DFT results

crystal & symmetry & case & functional & remark & result & expt. \\
\hline
wollastonite (CaSiO3) & P-1 & N on O's site, site 2i at 0.27 0.32 0.28, in the growth that favours it most & r²SCAN with HSE06 band edges & - & defect formation energy ΔH_D,q (q = +1, E_F = E_V) 0.98 eV; defect formation energy ΔH_D,q (q = 0, E_F = E_V) 2.19 eV; defect formation energy ΔH_D,q (q = -1, E_F = E_V) 5.02 eV & - \\
Pd8TiZn2 & Immm & - & r²SCAN & - & minimum palladium–zinc bond distance d_min 2.56 Å; minimum titanium–palladium bond distance d_min 2.67 Å & - \\
Al2LaLi3 & P6/mmm & +1% uniaxial strain along [11-20], other dimensions held & PBEsol & - & strain-induced change in total energy 0.205 meV per atom; applied uniaxial stress (σ > 0 for tension) 0.247 GPa & - \\
KLuW2O8 (potassium lutetium tungstate) & C2/c & - & vdW-DF-cx & - & V/N 12.8 Å³ per atom & volume = 12.78 Å³/atom (293 K, diffraction) \\
BaNaNb2O6 & P4/mmm & - & r²SCAN & - & e-ph resistivity at 300 K (I ∥ ab) 16.97 μΩ-cm; c-axis ρ_e-ph at 300 K 15.87 μΩ-cm; electron-phonon coupling constant λ 0.215; electronic MFP λ_e (T = 300 K) 13.64 nm & - \\
HNO3 & P2_1/c & - & r²SCAN+rVV10 & - & electron effective mass m* 4.70 m₀ & - \\
Ba2CaS3 & P-3m1 & Na substituting for Ba, 1 in 8 & PBEsol+D3(BJ) & doubtful: it includes the strain energy of another functional's geometry & substitution energy E_sub 3.76 eV & - \\
In2NOZr6 & I4/mmm & - & r²SCAN & - & reflectance dip wavelength 690 nm; reflectivity at the bottom of the spectral dip 43 % & - \\
Cu2PbGe3As6 & P1 & - & HSE06 & - & CuGe2As3–CuPb2As3 mixing energy (Cc endmembers as reference) 10.93 meV per atom & - \\
ordered ZnSe0.75S0.25 & R3m & Se-on-Zn antisite, site 3a at 0 0 0 & HSE06 & further charges may be stable & (+2/+1) charge transition level above the VBM 0.15 eV; (+2/+1) charge transition level below the CBM 2.32 eV; (+1/0) charge transition level above the VBM 0.49 eV; (+1/0) charge transition level below the CBM 1.98 eV; (0/-2) charge transition level above the VBM 1.75 eV; (0/-2) charge transition level below the CBM 0.72 eV & - \\
BaMgSe4Sr2 & Cmcm & - & r²SCAN+rVV10 & - & shear modulus 20.2 GPa; E-modulus 52.2 GPa; Poisson's ratio 0.29; density 4.45 g/cm^3; bulk modulus −V(∂P/∂V) 42.1 GPa; A^U 1.3 & - \\
a-In13Ge48Te12Se27 (at.%) & - & - & r²SCAN+rVV10 & a learned potential made the glass & harmonic specific heat at 100 K 0.207 J/g·K; harmonic specific heat at 150 K 0.244 J/g·K; harmonic specific heat at 200 K 0.261 J/g·K; harmonic specific heat at 250 K 0.270 J/g·K; harmonic specific heat at 300 K 0.276 J/g·K; harmonic specific heat at 400 K 0.281 J/g·K & - \\
MgAl2S4 (magnesium thioaluminate) & R-3m & Al self-interstitial, in the growth that favours it most & r²SCAN+rVV10 with HSE06 band edges & further charges may be stable & defect formation energy ΔH_D,q (q = +3, E_F = E_V) -2.39 eV; defect formation energy ΔH_D,q (q = +2, E_F = E_V) -1.41 eV; defect formation energy ΔH_D,q (q = +1, E_F = E_V) -0.27 eV & - \\
CuMnSe4 & P2_1/c & - & r²SCAN & - & worst-axis resistivity scaling figure of merit ρ_0 × λ 33.0 ×10⁻¹⁶ Ω m²; spin polarization of the current 70 % & - \\
As2S3 (arsenic trisulfide) & R-3m & - & r²SCAN+rVV10 & - & energy above hull (E_hull) 100 meV per atom; E_coh per atom 3.14 eV per atom; density 4.01 g/cm^3 & As2S3 (monoclinic, P21/c): density = 3.43 g/cm³; As2S3 (phase not stated): cohesive energy = 3.32 eV per atom (heats of formation) \\
ordered ZnSe0.875S0.125 & F-43m & Se-on-Zn antisite, site 16e at 0.62 0.62 0.62 & r²SCAN with HSE06 band edges & further charges may be stable & (+2/+1) charge transition level above the VBM 0.08 eV; (+2/+1) charge transition level below the CBM 2.39 eV; (+1/0) charge transition level above the VBM 0.47 eV; (+1/0) charge transition level below the CBM 2.00 eV; (0/-2) charge transition level above the VBM 1.84 eV; (0/-2) charge transition level below the CBM 0.63 eV & - \\
BeCdSe2 & Pna2_1 & - & r²SCAN & - & shear modulus 29.1 GPa; E-modulus 75.8 GPa; Poisson's ratio 0.30; density 5.22 g/cm^3; bulk modulus −V(∂P/∂V) 63.5 GPa; A^U 0.18 & - \\
Co4FeGa & C2/m & - & r²SCAN, quasi-harmonic to first order & - & r2SCAN-calculated average linear thermal expansivity at T = 300 K 9.7 ppm/K; mean α_L (r²SCAN, 300–1000 K) 10.4 ppm/K; r2SCAN Grüneisen parameter γ at 300 K 1.53; isochoric temperature derivative of pressure at 300 K from r2SCAN 5.13 MPa/K & - \\
Mg2(SO4)S & Pna21 & - & r²SCAN+rVV10 & - & V/N 15.6 Å³ per atom & - \\
AgF9Mg2Tl3 & C2/m & - & r²SCAN & - & electron effective mass m* 18.00 m₀ & - \\
GaIr4Y4 & C2/m & - & r²SCAN & - & small-sphere absorption in water over the 400–700 nm range 15 μm²/μm³; small-sphere absorption in water over the 700–1350 nm range 4.8 μm²/μm³ & - \\
AlF6Pt & C2/m & - & vdW-DF3-opt2 & - & formation energy from the elements -2.26 eV per atom & - \\
Au2In8Pt3 & Cmmm & - & r²SCAN & - & L* value 84; a* 1; b* 2; CIELAB chroma C* 2 & - \\
CdSn4Se5 & I4/m & +0.75% biaxial strain in the (001) plane & LDA & - & calculated VBM–CBM gap 0.00 eV & - \\
ordered AlP0.5Sb0.5 & R-3m & - & HSE06 & doubtful: it includes the strain energy of another functional's geometry & formation energy from the elements -0.16 eV per atom & - \\
P42/mnm TiO2(100) on F-43m ZnSe(100) & - & - & r²SCAN+rVV10 & - & interface separation energy 0.277 J m⁻²; d_min (film–substrate) 2.09 Å; dipole-induced potential shift at the interface -0.151 eV & - \\
monoclinic LiO12P3V2 & - & - & r²SCAN+U shifted to the HSE06 gap & - & n(0) 1.92; high-frequency dielectric constant 3.68; refractive index at 589 nm 2.01; long-wavelength refractive-index anisotropy 0.085; birefringence Δn at 589 nm 0.099; absorption threshold for vertical transitions at α = 1 μm⁻¹ 2.74 eV & - \\
Ag7Al3Sr2 & P2/m & - & r²SCAN & - & intensity reflection coefficient at 450 nm 50 %; intensity reflection coefficient at 550 nm 64 %; intensity reflection coefficient at 633 nm 73 %; intensity reflection coefficient at 650 nm 73 % & - \\
Sc4PtAg3 & P4/mmm & - & r²SCAN & - & shear modulus 36.4 GPa; E-modulus 97.5 GPa; Poisson's ratio 0.34; density 7.50 g/cm^3; bulk modulus −V(∂P/∂V) 100 GPa; A^U 0.49 & - \\
Cs2MnCdBr6 & P-6m2 & 2 + 2 superlattice & PBEsol & not the ground state & B_0 14 GPa & - \\
BiF5N2 & Immm & - & r²SCAN+rVV10 & - & average on-site harmonic force constant for bismuth 630 N/m; average on-site harmonic force constant for nitrogen 809 N/m; average on-site harmonic force constant for fluorine 133 N/m & - \\
Li2MoN4Si & I-4 & - & HSE06 & - & calculated minimum direct band gap 3.24 eV; calculated energy gap including spin-orbit interaction 3.11 eV & - \\